Calculated properties

Crystal & Space group & System & expt. & Functional & Remark & Result \\
\hline
Cu$_2$SnSeS$_2$ & Cmc2$_1$ & - & - & r²SCANh & - & formation energy from the elements -0.4 eV per atom \\
tetragonal Sr$_2$ZnMoO$_6$ & - & - & volume = 12.46 Å³/atom (diffraction) & r²SCAN+rVV10 & - & atomic volume 12 Å³/atom \\
α-quartz germania & - & S$_{\mathrm{i}}$ diffusion, +2 charge state & - & RPA+ on r²SCAN's orbitals & this method missed its lab check & migration energy for three-dimensional diffusion 1.18 eV \\
ZnMn3O7 & R-3 & at 300 K & - & r²SCAN+U & - & phonon frequency at which cumulative κ$_{lat}$ reaches 50% of the total 82 cm⁻¹; phonon frequency at which cumulative κ$_{lat}$ reaches 90% of the total 139 cm⁻¹ \\